r²SCAN with its own U and V predicts that monoclinic FePS3 (iron phosphorus trisulfide) (C2/m, no. 12) (based on the r²SCAN-rVV10 crystal structure) has a local spin moment on Fe of 3.60 Bohr magnetons. In the lab, it shows an ordered moment of 4.52 μB (monoclinic layered, single crystal, for Fe, 2 K, single-crystal neutron diffraction).

DFT (PBE) gives orthoferrite TmFeO3 (remark: 4f moments left out) a local spin moment on Fe of 3.52 Bohr magnetons.

rVV10 gives szomolnokite (FeSO4·H2O) (C2/c, no. 15) a local spin moment on Fe of 3.33 Bohr magnetons.

RPBE gives brownmillerite dicalcium ferrite a local spin moment on Fe of 3.56 Bohr magnetons. When it is measured, the ordered moment is 4.5 μB (for Fe, 4.2 K).

optB88-vdW predicts that CuAl2-type iron digermanide has a local spin moment on Fe of 1.41 Bohr magnetons. In experiments on it, the ordered moment is 1 μB (for Fe, 4.2 K, approximate).

DFT (PBE) gives cubic Fe2CoGa (F-43m, no. 216) a local spin moment on Fe of 2.56 Bohr magnetons and a local spin moment on Co of 1.15 Bohr magnetons.